Calculated properties

When Sr2YZrO6 (P21/c) is calculated with r²SCAN, the volume is 14.8 Å³/atom.

When ordered Hg0.25Cd0.75Se (No. 160) is calculated with HSE06, the volume is 29.2 Å³/atom.

When Cu3Au4 (No. 12) is calculated with r²SCAN, the volume is 15.4 Å³/atom.

When Sr3Au2Ge4 (C2/m) is calculated with r²SCAN, the volume is 25.4 Å³/atom.

When BaSb2O(BO3)2 (No. 176) is calculated with r²SCAN, the volume is 14.2 Å³/atom.

When MgZn2Se3 (P63mc) is calculated with PBEsol, the volume is 23.6 Å³/atom.

When VGa (No. 63) (-1.5% equibiaxial strain in (001)) is calculated with CHGNet 0.3.0 (machine-learned potential), the volume is 14.1 Å³/atom.

As measured, ZnGeP2 (I-42d) has a volume of 20.05 Å³/atom (diffraction). We ran HSE06+D3 on chalcopyrite ZnGeP2 (I-42d) and found that its volume is 19.4 Å³/atom.